Computed values

HSEsol predicts that a Ni substitutional on Ag in chalcopyrite AgGaTe2 (substitution level 1/8) has a net spin magnetisation per cell of 1 μ_B and a maximum spin magnetic moment on a single atom of 0.916 μ_B.
GGA-PBEsol predicts that an Ag substitutional on Ir in Sr4IrO6 (#167) (substitution level 1/4) has a net spin magnetisation per cell of 6 μ_B and a maximum spin magnetic moment on a single atom of 0.693 μ_B.
MVS gives a Mo substitutional on La in m-LaNbO4 (substitution level 1/4) a net spin magnetisation per cell of 3.001 μ_B and a maximum spin magnetic moment on a single atom of 2.508 μ_B.
HLE16 predicts that In substituting for W (6-fold site) in a sheet of WSTe (1 in 12) has a net spin magnetisation per cell of 1.021 μ_B and a maximum spin magnetic moment on a single atom of 0.511 μ_B.
mBEEF gives a P substitutional on S (site 1 of 2) in TaS2H (#160) (substitution level 1/14) a net spin magnetisation per cell of 1 μ_B and a maximum spin magnetic moment on a single atom of 0.263 μ_B.
rVV10 predicts that In substituting for Sn in BaCrSn2F8 (P-1) (1 in 6) has a net spin magnetisation per cell of 11 μ_B and a maximum spin magnetic moment on a single atom of 3.039 μ_B.
r²SCAN+D4 predicts that a neutral vacant P site (site 6 of 6) in InGaAl4P6 (#156) (36-atom simulation cell) (remark: doubtful) has a net spin magnetisation per cell of 1 μ_B.
r²SCAN+rVV10 predicts that P substituting for O in MoOCl4 (I4) (1 in 4) has a net spin magnetisation per cell of 1 μ_B and a maximum spin magnetic moment on a single atom of 0.276 μ_B.
r²SCAN+rVV10 predicts that an In substitutional on Mg (site 2 of 2) in Mg2ZnSn5O8 (#25) (substitution level 1/4) (remark: doubtful) has a net spin magnetisation per cell of 0.000 μ_B and a maximum spin magnetic moment on a single atom of 0.000 μ_B.
r2SCAN meta-GGA predicts that a neutral vacant Cu site in BaCu2GeS4 (#152) (24-atom simulation cell) (remark: doubtful: the moment doesn't fit the electron count, so bands are partly filled on this k-mesh) has a net spin magnetisation per cell of 0.750 μ_B and a maximum spin magnetic moment on a single atom of 0.137 μ_B.
rMS-RPBEl gives an In substitutional on vanadium in 1T-VSe2 (#164) (substitution level 1/9) (remark: doubtful) a net spin magnetisation per cell of 8.175 μ_B and a maximum spin magnetic moment on a single atom of 1.687 μ_B.
GGA-PBEsol gives D019 Fe3Ge a net spin magnetisation per cell of 36.96 μ_B and a maximum spin magnetic moment on a single atom of 2.109 μ_B. As measured, it has an ordered moment of 2 μB (hexagonal kagome, Mn3Sn type, for Fe).